Zr2VAu in No. 123 by r²SCAN -> R(450 nm) 45 %, R(550 nm) 51 %, R(633 nm) 54 %, R(650 nm) 54 %
CaGa2As2 in P63/mmc, holes by HSE06+SOC -> thermopower at room temperature for a doping level of 1e+18 cm⁻³ 275 μV K⁻¹, thermopower at room temperature for a doping level of 1e+19 cm⁻³ 111 μV K⁻¹, thermopower at room temperature for a doping level of 1e+20 cm⁻³ 34 μV K⁻¹
SrPdAuAs2 in No. 129 by GGA-PBEsol -> min. optical phonon freq. at Γ (imag. as negative) 28.40 cm^-1
Cs2CuFe3F12 in No. 2 by r²SCAN+U -> electron effective mass along a direction 14° from [100] 5.0 m0, electron m* at 16° relative to [110] 19 m0
MoIr3 on top of GaN (0001) by r²SCAN -> interfacial energy 1.72 J m⁻²
CaAl2Sb2O7 in No. 155 by r²SCAN -> mass density 4.10 g/cm^3, decomposition energy (negative if stable) 54 meV per atom, E_coh 5.36 eV atom⁻¹
SrCo4Si6 in No. 121 by r²SCAN -> shear modulus μ 70.6 GPa, elastic modulus 183 GPa, Poisson's ratio σ 0.30, mass density 5.29 g/cm^3, bulk modulus B 150 GPa, elastic anisotropy (universal index) 4.6
NaHf2Ta4Bi2(001) slab in No. 139 by r²SCAN -> specific surface energy 0.4 J m⁻²
C27H26O5S in No. 1 by HSE -> calculated minimum vertical gap between the valence and conduction bands 4.65 eV, calculated electronic band gap Eg with SOC included 4.59 eV
SiC in I212121, -0.5% biaxial strain in the (001) plane by GGA-PBEsol -> mean atomic volume 11 A^3/atom; vs experiment: unstrained SiC (R3m): volume 10.33 Å³/atom (diffraction)
LaNiGa in No. 14 by r²SCAN -> formation energy per atom -0.6 eV atom⁻¹
Pb7Bi3O2 in I4/mmm by HSE -> mean atomic volume 28 A^3/atom